Calculated properties

| Crystal | Space group | Case | Method | Volume [A^3/atom] | observed |
|---|---|---|---|---|---|
| MgHfZn₂ | P3m1, No. 156 | - | r2SCAN meta-GGA | 17.8 | - |
| C₁₀H₁₄O₄Pt | P1̄, No. 2 | -0.8% (001) biaxial strain | r2SCAN+D3(BJ) | 9.0 | unstrained C10H14O4Pt (P-1): volume 9.54 Å³/atom (200 K, diffraction) |
| Y6PtZn5 | Cmmm | - | DFT (PBEsol) | 21.5 | - |
| ordered HgGe₀.₅Si₀.₅As₂ | Fmm2, No. 42 | - | DFT (PBEsol) | 24.9 | - |
| WPt₄ | I4/m, No. 87 | - | DFT (PBEsol) | 15.0 | - |
| ordered Ga₀.₅Al₀.₅Sb | R3m, No. 160 | - | r2SCAN+rVV10 | 28.8 | - |
| Nb6MoRu3 | P21/m | - | r2SCAN meta-GGA | 16.3 | - |
| ordered CaAuAs₀.₇₅P₀.₂₅ | Fmm2, No. 42 | - | PET-OMAD-S (machine-learned potential) | 21.7 | - |
| ordered Hg₀.₅Zn₀.₅Se₀.₅Te₀.₅ | Pmn2₁, No. 31 | +0.5% uniaxial strain parallel to [100] | DFT (PBEsol) | 28.0 | - |
| CePd₂In | P6₃/mmc, No. 194 | - | r2SCAN meta-GGA | 21.5 | volume 21.32 Å³/atom (diffraction) |
| YNi₃ZnAl | P2/m, No. 10 | - | HSE12s+SOC | 14.7 | - |
| Tl₃VS₄ | I4̄3m, No. 217 | - | r2SCAN+rVV10 | 26.4 | volume 26.41 Å³/atom (diffraction) |